First-principles data

La3Mg3PtIn2 in P-62m, #189 / r2SCAN meta-GGA / mean interband ε″ (800–2500 nm) 33
Ba2CdAs2 in Cmc21 / r2SCAN+rVV10 and r2SCAN / electron Fröhlich parameter αe 0.497 / binding energy of the electron polaron 10 meV / electron-polaron mass m_pol 0.18 m0 / Fröhlich α (holes) 0.800 / binding energy of the hole polaron 17 meV / polaronic hole mass 0.41 m0
ordered W0.75Mo0.25Ru3 in Pmm2, #25, neutral vacant Ru site (Va_Ru) (site 2 of 8), 32-atom supercell, referenced to the pure elements / r2SCAN meta-GGA / formation energy E_f 2.74 eV
Ca2NBr in R-3m, holes / r2SCAN+SOC (remark: The holes are so heavy that they may hop rather than move in bands, which the calculation assumes) / thermopower at 900 K for a doping level of 1e+18 cm⁻³ 941 μV K⁻¹ / thermopower at 900 K for a doping level of 1e+19 cm⁻³ 743 μV K⁻¹ / thermopower at 900 K for a doping level of 1e+20 cm⁻³ 545 μV K⁻¹ / thermopower at 900 K for a doping level of 1e+21 cm⁻³ 346 μV K⁻¹
Ta4CuGaC2 in P-6m2 / r2SCAN meta-GGA / partial DOS of Ta 5d states at EF per eV and Ta atom 0.64 / partial DOS of Cu 3d states at EF per eV and Cu atom 0.18 / partial DOS of Ga 4s states at EF per eV and Ga atom 0.006 / partial DOS of Ga 4p states at EF per eV and Ga atom 0.078 / partial DOS of C 2p states at EF per eV and C atom 0.052
α-Al2O3 in R-3c, Ca on Al's site next to La on Al's site / HSE06 hybrid DFT / pairing energy (energy cost of separating the pair) for p-type limit, EF = Ev -0.18 eV / pairing energy (energy cost of separating the pair) for EF = Ev + Eg/2 0.19 eV / pairing energy (energy cost of separating the pair) for n-type limit, EF = Ec 0.19 eV / pairing energy (energy cost of separating the pair) for neutral defects 0.73 eV
Mg2Ru2Ga in P4/mbm, #127 / r2SCAN meta-GGA / mean local plus induced spin moment per Ru atom 0.75 μB
GaTe in R3m, #160 / HSE06+SOC / Seebeck coefficient at zero doping and T = 900 K -78 μV K⁻¹
amorphous WO3, F-on-O substitution (F_O) / HSE06 hybrid DFT (remark: this method failed its lab check; a learned potential made the glass) / site-to-site spread (1σ) of the (+1/0) transition level above the valence band maximum 0.24 eV
amorphous CaMgSi2O6, Ti on Mg's site, mean over sites / HSE06 hybrid DFT (remark: this method failed its lab check; a learned potential made the glass; HSE06 spreads holes too much in silica) / U_eff (q = +1) 1.83 eV / U_eff (q = 0) 0.82 eV
orthorhombic LaFeO3 in Pnma / r2SCAN+U / shear modulus μ 85 GPa / Young's modulus 219 GPa [observed: Young's modulus = 213 GPa (ceramic)]
KPdAsS4 in I4/mcm, #140 / r2SCAN+rVV10 shifted to the HSE06 gap / refractive index for 589 nm light polarised normal to the c axis 2.15 / refractive index at 589 nm for light polarized along c 2.73
Ta2Fe in I4/mmm, #139 / r2SCAN+SOC / Fe orbital magnetic moment (spin quantization axis along c) 0.069 μB / mL(Fe) with spins along the a direction 0.075 μB
CdP2 in I4122, #98, temperature: 300 / Boltzmann equation in r2SCAN+rVV10 / direction-averaged lattice thermal conductivity κL at 300 K from dispersion-corrected r2SCAN 5.5 W/m-K / worst-direction phonon thermal conductivity kph at 300 K (Boltzmann transport, r2SCAN) 4.55 W/m-K / max/min LTC anisotropy at 300 K (DFT-r2SCAN + BTE) 1.65 / mean relative spectral width of the phonon modes at 300 K from Boltzmann transport theory at the r²SCAN level 1.50 % / coherence fraction κC/(κP + κC) at 300 K from r2SCAN BTE calculations 1.00 % [observed: CdP2 (P43212): thermal conductivity = 15 W/(m K) (single crystal, 300 K)]
Rb5Au2OCl in Immm, #71 / r2SCAN+SOC / SOC-induced valence-band spin splitting 0.00 meV / valence-band spin-splitting constant 0.00 eV Å / conduction band spin-splitting energy 0.00 meV / spin-splitting coefficient α for conduction electrons 0.00 eV Å
LiAgMn2Cl6 in R3 / r2SCAN+U / volume 21.6 A^3/atom